Benchmark for EuZn (Pm-3m)

Volume. Calculations give 25.72 Å³/atom with r2SCAN meta-GGA and 26.08 Å³/atom with GGA-PBE. Measurements give 27.61 Å³/atom (diffraction).